* Ge3SeTe2 (No. 156): DD-r²SCANH calculated bandgap 0.7 eV
* AcNiPuO6 (P312): HSE calculated bandgap 2.7 eV
* CuTaPS5 (P-1): HSE calculated bandgap 1.1 eV
* Ba6Sn2F (No. 14): HSE calculated bandgap 0.0 eV
* Fe3GaSn2 (No. 191): r²SCAN calculated bandgap 0.0 eV
* Mg3BN3 (P63/mmc): revM06 calculated bandgap 4.3 eV
* Mg2Pb3S3Se2 (No. 44), at p = 2 GPa: HSE calculated bandgap 1.0 eV
* Ag3VSe4 (No. 44): HSE calculated bandgap 0.0 eV
* C3H6Cl6Si3 (No. 2), at p = 0.5 GPa: HSE06+D3(BJ) calculated bandgap 6.6 eV
* GdNi2O4 (C2/c): r²SCAN+U calculated bandgap 1.3 eV
* C8H24FeN2Se10Sn4 (No. 82): HSE calculated bandgap 2.0 eV
* SO2 (No. 19): TPSSh calculated bandgap 4.0 eV
* RaSr2F6(100) slab (No. 139), 4.2 Å thick film: HSE12 calculated bandgap 7.8 eV
* rock-salt TiC (Fm-3m), +1.5% uniaxial strain along [001]: r²SCAN calculated bandgap 0.0 eV
* MgHfPt4Zn2 (No. 123), constrained to the MgHfRh4Zn2 lattice: GGA-PBEsol calculated bandgap 0.0 eV
* CS2 (No. 60): PBEsol+D3(BJ) calculated bandgap 3.2 eV
* YZrNO2 (No. 24), at p = 8 GPa: DD-r²SCANH calculated bandgap 3.9 eV
* RbNaMgCl4 (No. 14): DD-r²SCANH with spin-orbit coupling calculated bandgap 8.3 eV
* L21 TaFe2Al, at p = 4 GPa: WC calculated bandgap 0.3 eV
* melilite-type Sr2ZnGe2OS6: GW (G0W0 from r²SCAN) calculated bandgap 4.3 eV; vs measured: band gap = 3.73 eV (tetragonal)
* Sc2TaC2 (No. 15): r²SCAN calculated bandgap 0.0 eV
* AgPtTeO6 (No. 15): HSE calculated bandgap 1.3 eV
* Mg2AgGaSe4(100) slab (No. 121), 14.9 Å thick film: mBEEF calculated bandgap 1.5 eV
* CoBi3 (No. 13), treated as non-magnetic: r²SCAN+rVV10 calculated bandgap 0.0 eV; vs measured: CoBi3 (Pnma): band gap = 0 eV (a metal, no gap)